formula	space group	system	method	remark	result	expt.
CaNi4B4	P4_2/n, No. 86	-	r2SCAN	-	absorption of a small sphere in water (400 to 700 nm) 21 μm²/μm³; absorption of a small sphere in water (700 to 1350 nm) 6.8 μm²/μm³	-
CrFe7Al4	P-3m1, No. 164	-	r²SCAN + spin-orbit coupling	-	orbital moments (spins along c, Cr) -0.014 μB	-
VMo4Si3	I4/mcm, No. 140	-	r2SCAN	-	bulk modulus 250 GPa	-
MnS2	R-3m, No. 166	-	r²SCAN+rVV10	-	volume 19 Å³ per atom	MnS2 (Pa-3): volume 18.76 Å³/atom (diffraction)
Hf4ZrN4	I4/m, No. 87	-1.5% biaxial strain parallel to (001)	HSE06	-	energy relative to the unstrained cell 7.635 meV/atom; mean in-plane stress, positive in tension -5.316 GPa	-
LaGeN2	C2/c, No. 15	-	r2SCAN	-	calculated least direct gap 1.67 eV	-
Cu2TiS3	C2/m, No. 12	-	r2SCAN	-	elastic constant (C44) 21.9 GPa; elastic constant (C55) 37.7 GPa; elastic constant (C66) 24.2 GPa; elastic constant (C15) 22.2 GPa; elastic constant (C25) 14.4 GPa; elastic constant (C35) 19.4 GPa	-
CoP2O6	C2/c, No. 15	-	r²SCAN+U	-	elastic constant (C44) 61.6 GPa; elastic constant (C55) 39.2 GPa; elastic constant (C66) 40.9 GPa; elastic constant (C15) 3.9 GPa; elastic constant (C25) -4.2 GPa; elastic constant (C35) 2.3 GPa	-
Nb2PdSe2S4	C2/m, No. 12	-	r²SCAN + spin-orbit coupling	The undoped crystal's own electrons and holes change the coefficient by 10 μV/K or more up to 10²¹ per cm³ at 300 K, up to 10²¹ at 600 K and up to 10²¹ at 900 K, and the second set's often at heavier doping and lower temperature too. Those values, of which some even have their sign reversed, hang on the overlap, and on giving electrons and holes the same relaxation time. r2SCAN can close a real gap	undoped carriers of each sign (300 K) 7.5e+20 per cm³; undoped carriers of each sign (600 K) 7.6e+20 per cm³; undoped carriers of each sign (900 K) 8e+20 per cm³	-
MgSnVCl6	P-31c, No. 163	-	HSE06	-	sizes of the largest moments within atomic spheres (V) 2.50 μB	-
K2CrPu3O12	Cm, No. 8	-	r²SCAN+U	-	site moments (Cr) 2.24 μB	-
K2Be2Si3O9	P2_1/c, No. 14	-	r2SCAN	-	energy above hull 0.0 meV/atom; cohesive energy 5.95 eV/atom; density 2.63 g/cm³	-